formula  space group  system  theory  remark  result  experiment
Zr–Al–Hf–O–N glass (15.2 at.% Zr, 10.9 at.% Al, 10.1 at.% Hf, 57.4 at.% O and 6.4 at.% N)  -  -  r²SCAN+rVV10  a learned potential made the glass  vibrational entropy at 300 K 2.13 k_B per atom; zero-point energy 74.2 meV/atom  -
ordered GeSe0.5S0.5  P2_1/m  -  r²SCAN+rVV10  -  isochoric heat capacity (50 K) 17.2 J/(mol K); isochoric heat capacity (100 K) 32.8 J/(mol K); isochoric heat capacity (200 K) 44.0 J/(mol K); isochoric heat capacity (298 K) 47.0 J/(mol K); isochoric heat capacity (600 K) 49.2 J/(mol K); isochoric heat capacity (1000 K) 49.6 J/(mol K)  -
3C-GaP  -  -  DFT (r2SCAN)  -  isochoric heat capacity (50 K) 9.0 J/(mol K); isochoric heat capacity (100 K) 21.6 J/(mol K); isochoric heat capacity (200 K) 37.4 J/(mol K); isochoric heat capacity (298 K) 43.4 J/(mol K); isochoric heat capacity (600 K) 48.2 J/(mol K); isochoric heat capacity (1000 K) 49.2 J/(mol K)  heat capacity = 44.2 J/(mol K) (300 K)
CaMg2SbAs  P3m1  -  DFT-PBEsol  -  entropy at 298.15 K 167.80 J/(mol K)  -
BaZnMnSe3  Cmcm  -  r²SCAN+rVV10  -  vibrational entropy (50 K) 37.2 J/(mol K); vibrational entropy (100 K) 100.8 J/(mol K); vibrational entropy (200 K) 189.6 J/(mol K); vibrational entropy (298 K) 246.6 J/(mol K); vibrational entropy (600 K) 349.2 J/(mol K); vibrational entropy (1000 K) 425.4 J/(mol K)  -
CdMn2NAs  Cmcm  -  PBEsol+DMFT  -  electronic heat capacity coefficient γ 68.85 mJ/(mol K²)  -
pyrite PdSe2  -  at 4 GPa  PBEsol+DMFT  -  electronic heat capacity coefficient γ 5.349 mJ/(mol K²)  -
Ti10CuSn7  P-31m  -  DFT (r2SCAN)  -  energy above hull 0.0 meV/atom; cohesive energy 4.48 eV/atom; states at Fermi level 0.67 per eV per atom; unenhanced Sommerfeld coefficient 28.3 mJ/(mol K²); density 6.91 g/cm³; formation energy with spin-orbit coupling -0.399 eV/atom  -
Nb3AlC  Pm-3m  -  PBEsol+DMFT  -  electronic heat capacity coefficient γ 20.925 mJ/(mol K²)  -
MgTiAu2Si2  P-6m2  on the lattice of MgScAu2Si2  PBEsol+DMFT  -  electronic heat capacity coefficient γ 12.990 mJ/(mol K²)  -
PdPt2Zn  Cmmm  -  DFT (r2SCAN)  -  energy above hull 20 meV/atom; cohesive energy 4.59 eV/atom; states at Fermi level 0.77 per eV per atom; unenhanced Sommerfeld coefficient 7.24 mJ/(mol K²); density 15.92 g/cm³; formation energy with spin-orbit coupling -0.336 eV/atom  -
Y3ZrSb4  P2/c  -  r²SCAN+rVV10  -  energy above hull 36 meV/atom; cohesive energy 5.00 eV/atom; states at Fermi level 0.30 per eV per atom; unenhanced Sommerfeld coefficient 5.68 mJ/(mol K²); density 6.25 g/cm³; formation energy with spin-orbit coupling -1.229 eV/atom  -
TaRuAu  I4mm  -  PBEsol+DMFT  -  electronic heat capacity coefficient γ 1.290 mJ/(mol K²)  -
MnHfH6  R-3m  -  PBEsol+DMFT  -  electronic heat capacity coefficient γ 40.712 mJ/(mol K²)  -
Ba2PtNiSb2  P-6m2  -  PBEsol+DMFT  -  electronic heat capacity coefficient γ 39.420 mJ/(mol K²)  -
K2B12H12  Fm-3  -  DFT (r2SCAN)  -  vibrational entropy (50 K) 34 J/(mol K); vibrational entropy (100 K) 86 J/(mol K); vibrational entropy (200 K) 161 J/(mol K); vibrational entropy (298 K) 239 J/(mol K); vibrational entropy (600 K) 478 J/(mol K); vibrational entropy (1000 K) 728 J/(mol K)  -
Ba11BiCu6W6O36  P1  element: Bi  a learned potential, harmonic, on a structure that the potential relaxed and DFT didn't  -  ratio of the lowest phonon gap's upper edge to its lower (1 if there is no gap) by a learned potential 1.02; zero-point energy by a learned potential 56.9 meV per atom; vibrational entropy at 298 K by a learned potential 1476 J/(mol K); mean frequency of Bi's vibrations by a learned potential 99 cm⁻¹  -
FeB  Pnma  -  PBEsol+DMFT  -  electronic heat capacity coefficient γ 22.22 mJ/(mol K²)  Sommerfeld coefficient = 10.33 mJ/(mol K²)
MgHg2  I4/mmm  -  DFT (r2SCAN)  -  vibrational entropy (50 K) 39.3 J/(mol K); vibrational entropy (100 K) 77.7 J/(mol K); vibrational entropy (200 K) 125.1 J/(mol K); vibrational entropy (298 K) 153.9 J/(mol K); vibrational entropy (600 K) 205.5 J/(mol K); vibrational entropy (1000 K) 243.6 J/(mol K)  -
PtHg4  Im-3m  -  DFT (r2SCAN)  -  energy above hull 0.0 meV/atom; cohesive energy 1.66 eV/atom; states at Fermi level 0.21 per eV per atom; unenhanced Sommerfeld coefficient 2.45 mJ/(mol K²); density 13.35 g/cm³; formation energy with spin-orbit coupling -0.174 eV/atom  formation enthalpy = -82 kJ/mol (quoted)
ordered Hf0.75Ti0.25As0.5P0.5  P3m1  -  DFT (r2SCAN)  -  energy above hull 4 meV/atom; cohesive energy 5.85 eV/atom; states at Fermi level 0.28 per eV per atom; unenhanced Sommerfeld coefficient 1.30 mJ/(mol K²); density 9.11 g/cm³; formation energy with spin-orbit coupling -1.319 eV/atom  -
BaRh2In5  Immm  -  DFT (r2SCAN)  -  energy above hull 23 meV/atom; cohesive energy 3.64 eV/atom; states at Fermi level 0.50 per eV per atom; unenhanced Sommerfeld coefficient 9.36 mJ/(mol K²); density 7.88 g/cm³  -
Ni2FeGe  P4/mmm  -  DFT (r2SCAN)  -  energy above hull 62 meV/atom; cohesive energy 4.60 eV/atom; states at Fermi level 0.34 per eV per atom; unenhanced Sommerfeld coefficient 3.24 mJ/(mol K²); density 8.84 g/cm³  -
ordered HgTe0.5Se0.5  P-4m2  -  r²SCAN+rVV10  -  energy above hull 24 meV/atom; cohesive energy 1.86 eV/atom; states at Fermi level 0.007 per eV per atom; unenhanced Sommerfeld coefficient 0.034 mJ/(mol K²); density 7.93 g/cm³; formation energy with spin-orbit coupling -0.199 eV/atom  -